{"compound": "ordered PbGe0.5Sn0.5", "space_group": "P-4m2, no. 115", "method": "PET-OMAD-S (machine-learned potential)", "lowest optical phonon at the zone centre (negative if imaginary) [cm⁻¹]": 21.69, "mean linear thermal expansion coefficient at 300 K [10⁻⁶/K]": 4.025, "mean Grüneisen parameter at 300 K": 0.394, "heat capacity at constant pressure at 300 K [J/(mol K)]": 48.68, "entropy at 298.15 K [J/(mol K)]": 99.02}
{"compound": "CoNi5", "space_group": "P2/m, no. 10", "method": "PBEsol+DMFT", "electronic heat capacity coefficient γ [mJ/(mol K²)]": 150.66}
{"compound": "CrIr5", "space_group": "Amm2, no. 38", "method": "PBEsol+DMFT", "electronic heat capacity coefficient γ [mJ/(mol K²)]": 13.842}
{"compound": "Ca4HoO(BO3)3", "space_group": "Cm, no. 8", "method": "DFT (r2SCAN)", "isochoric heat capacity (50 K) [J/(mol K)]": 47, "isochoric heat capacity (100 K) [J/(mol K)]": 133, "isochoric heat capacity (200 K) [J/(mol K)]": 247, "isochoric heat capacity (298 K) [J/(mol K)]": 308, "isochoric heat capacity (600 K) [J/(mol K)]": 391, "isochoric heat capacity (1000 K) [J/(mol K)]": 425}
{"compound": "Zr4TiCrN6", "space_group": "C2/m, no. 12", "method": "PBEsol+DMFT", "electronic heat capacity coefficient γ [mJ/(mol K²)]": 32.22}
{"compound": "TaTi2S2Se4", "space_group": "Cm, no. 8", "system": "at the lattice parameters of TaSn2S2Se4", "method": "PBEsol+DMFT", "electronic heat capacity coefficient γ [mJ/(mol K²)]": 38.160}
{"compound": "ZrPtBi", "space_group": "I4/mmm, no. 139", "method": "r2SCAN+rVV10", "energy above hull [meV/atom]": 90, "cohesive energy [eV/atom]": 5.58, "states at Fermi level [per eV per atom]": 0.42, "unenhanced Sommerfeld coefficient [mJ/(mol K²)]": 2.97, "density [g/cm³]": 11.45, "formation energy with spin-orbit coupling [eV/atom]": -0.677}
{"compound": "HfCo2Sn", "space_group": "P4/mmm, no. 123", "method": "PBEsol+DMFT", "electronic heat capacity coefficient γ [mJ/(mol K²)]": 21.348}
{"compound": "Ni2Se", "space_group": "Cmcm, no. 63", "method": "PBEsol+DMFT", "electronic heat capacity coefficient γ [mJ/(mol K²)]": 12.363}
{"compound": "Al2AsP", "space_group": "P-4m2", "method": "DFT (r2SCAN)", "vibrational entropy (50 K) [J/(mol K)]": 6.0, "vibrational entropy (100 K) [J/(mol K)]": 24.0, "vibrational entropy (200 K) [J/(mol K)]": 62.0, "vibrational entropy (298 K) [J/(mol K)]": 93.6, "vibrational entropy (600 K) [J/(mol K)]": 157.2, "vibrational entropy (1000 K) [J/(mol K)]": 207.2}
{"compound": "YFeSc2O6", "space_group": "Pc, no. 7", "method": "PET-OMat, harmonic, on a structure that the potential relaxed and DFT didn't", "ratio of the lowest phonon gap's upper edge to its lower (1 if there is no gap) by a learned potential": 1, "zero-point energy by a learned potential [meV per atom]": 62.1, "vibrational entropy at 298 K by a learned potential [J/(mol K)]": 188}
{"compound": "Ce3TiO7", "space_group": "Cmcm", "method": "r2SCAN+U", "energy above hull [meV/atom]": 31, "states at Fermi level [per eV per atom]": 1.11, "unenhanced Sommerfeld coefficient [mJ/(mol K²)]": 28.7, "density [g/cm³]": 6.28}
{"compound": "LaCo2PtAl2", "space_group": "Cccm, no. 66", "method": "PBEsol+DMFT", "electronic heat capacity coefficient γ [mJ/(mol K²)]": 15.042}
{"compound": "V3As2", "space_group": "P4/m, no. 83", "method": "DFT (r2SCAN)", "energy above hull [meV/atom]": 1, "cohesive energy [eV/atom]": 4.56, "states at Fermi level [per eV per atom]": 0.43, "unenhanced Sommerfeld coefficient [mJ/(mol K²)]": 5.10, "density [g/cm³]": 6.67}
{"compound": "Ag2In8Sn", "space_group": "P-1, no. 2", "method": "DFT (r2SCAN)", "cohesive energy [eV/atom]": 2.55, "states at Fermi level [per eV per atom]": 0.42, "unenhanced Sommerfeld coefficient [mJ/(mol K²)]": 10.9, "density [g/cm³]": 7.53, "formation energy with spin-orbit coupling [eV/atom]": 0.014}
{"compound": "Ta3NbV2N6", "space_group": "P-6", "method": "PBEsol+DMFT", "electronic heat capacity coefficient γ [mJ/(mol K²)]": 7.34}
{"compound": "NbV2Ru", "space_group": "P4/mmm, no. 123", "method": "DFT (r2SCAN)", "energy above hull [meV/atom]": 61, "cohesive energy [eV/atom]": 5.77, "states at Fermi level [per eV per atom]": 0.48, "unenhanced Sommerfeld coefficient [mJ/(mol K²)]": 4.56, "density [g/cm³]": 8.58}
{"compound": "LaNi3AuGa", "space_group": "P2/m, no. 10", "method": "DFT (r2SCAN)", "energy above hull [meV/atom]": 34, "cohesive energy [eV/atom]": 4.50, "states at Fermi level [per eV per atom]": 0.60, "unenhanced Sommerfeld coefficient [mJ/(mol K²)]": 8.52, "density [g/cm³]": 10.05, "formation energy with spin-orbit coupling [eV/atom]": -0.486}
{"compound": "Sc2InN3", "space_group": "P-3m1, no. 164", "method": "DFT (PBEsol)", "entropy at 298.15 K [J/(mol K)]": 111.36}
{"compound": "Y2Ni2Te", "space_group": "P-6m2, no. 187", "system": "biaxially strained by -1% in the (0001) plane", "method": "PBEsol+DMFT", "electronic heat capacity coefficient γ [mJ/(mol K²)]": 15.435}
{"compound": "Ti2Cu3", "space_group": "Cmcm", "method": "PBEsol+DMFT", "electronic heat capacity coefficient γ [mJ/(mol K²)]": 30.370}
{"compound": "BC8 Si", "lab value": "Si (Fd-3m): Grüneisen parameter 0.466 (295 K, from compiled thermal expansion), heat capacity 20 J/(mol K) (300 K), standard entropy 18.8 J/(mol K) (298.15 K, evaluated compilation)", "method": "DFT (r2SCAN)", "lowest optical phonon at the zone centre (negative if imaginary) [cm⁻¹]": 175.0, "mean Grüneisen parameter at 300 K": 0.427, "heat capacity at constant pressure at 300 K [J/(mol K)]": 20.29, "entropy at 298.15 K [J/(mol K)]": 19.97}
{"compound": "MnScIrO6", "space_group": "P-31c", "method": "r2SCAN+U", "energy above hull [meV/atom]": 159, "states at Fermi level [per eV per atom]": 0.25, "unenhanced Sommerfeld coefficient [mJ/(mol K²)]": 5.31, "density [g/cm³]": 6.87, "formation energy with spin-orbit coupling [eV/atom]": -1.932}
{"compound": "LaCoIrGe2", "space_group": "I-4m2, no. 119", "method": "DFT (r2SCAN)", "energy above hull [meV/atom]": 26, "cohesive energy [eV/atom]": 5.40, "states at Fermi level [per eV per atom]": 0.54, "unenhanced Sommerfeld coefficient [mJ/(mol K²)]": 6.35, "density [g/cm³]": 9.73, "formation energy with spin-orbit coupling [eV/atom]": -0.687}